{"formula": "InAl4N5", "sg": "R-3m", "xc": "DSH", "remark": "doubtful: differences from other cells or methods may come from unequal k-meshes, smearings or other settings", "calculated band gap [eV]": 4.9, "lab value": "Al0.8In0.2N (alloy, P63mc): band gap 4.44 eV (film, in the basal plane, 300 K, spectroscopic ellipsometry)"}
{"formula": "PbCa2O4", "sg": "Pbam", "xc": "r2SCAN+rVV10", "calculated band gap [eV]": 1.9, "lab value": "optical gap 2.94 eV (from a Tauc plot, at an unstated temperature, by diffuse reflectance, on a powder)"}